Calculated properties

crystal  space group  case  method  calculated band gap [eV]  observed
Li4Sc3Zr7Ir8Cu3Sn6Sb4  Cm  -  DD-r2SCANH with spin-orbit coupling  0.89  -
CdCN2  R-3m  -0.8% biaxial strain in the (11-20) plane  HSE  3.62  -
Na2LiCa6N3Se3  C2/m  -  LDA  0.78  -
K₂MnH₅  P4/mmm, No. 123  -  HSE  2.01  -
ZrTi₂Pd₅  P4mm, No. 99  -  HSE  0.00  -
CaRu₂GeP  I4mm, No. 107  -  HISS+SOC  0.00  -
ordered In₀.₅Al₀.₅P  I4̄2d, No. 122  with r2SCAN cell and atomic positions  DD-r2SCANH with spin-orbit coupling  2.54  In0.5Al0.5P (zincblende random alloy, F-43m): smallest direct gap 2.6 eV (film, low-temperature optical absorption)
anti-B-sesquioxide-type Mg₃N₂  -  -  DD-RSH-CAM  2.97  Mg3N2 (Ia-3): band gap 2.8 eV
Ta₂O₅  Cmmm, No. 65  +3.6% biaxial strain parallel to (100)  DD-RSH-CAM+SOC  4.52  unstrained Ta2O5 (phase not stated): band gap 4.2 eV (300 K)
MgLa₂SiO₆  R3̄, No. 148  -  HSE  5.60  -
Sn₆Ge₇Pb₃  Pm, No. 6  at 1 GPa  r2SCAN+rVV10  0.00  -
MgSnO₃  I4/mcm, No. 140  -  HSE  3.29  MgSnO3 (phase not stated): optical gap 3.38 eV (film, direct allowed, spray-deposited from 1:1 Mg:Sn solution, annealed at 500 C, Tauc plot)
MnAs₂Te₄  C2/m, No. 12  -  r2SCAN+rVV10  0.51  -
KSc3Cr2O8(OH)6  R-3m  -  r²SCAN  3.03  -
ordered HfTe₀.₅S₁.₅  R3̄m, No. 166  -  HSE  0.46  -
MgCrO3  Pnma  -  HSE  1.67  -
Rb₄GeSiO₆  Cm, No. 8  -  HSE  5.13  -
PaOSeCl  R3m, No. 160  -  HSE  2.16  -
Sc₂Te₂ClBr  Cm, No. 8  -  revM06  4.03  -
C₇H₁₄Cl₂N₆OS₂  P1̄, No. 2  -  r2SCAN+rVV10  3.05  -
Sr₃GaRhO₆  R3̄c, No. 167  -  r²SCAN  2.73  -
Ti₃Pd₅  P4/mmm, No. 123  +1.5% biaxial strain parallel to (001)  HSE  0.00  -
YNbO4  C2/m  -  HSE  4.87  YNbO4 (monoclinic fergusonite, C2/c): band gap 4.55 eV (powder, UV-vis diffuse reflectance)
W₂PdPtNi₂  P4mm, No. 99  -  LAK  0.00  -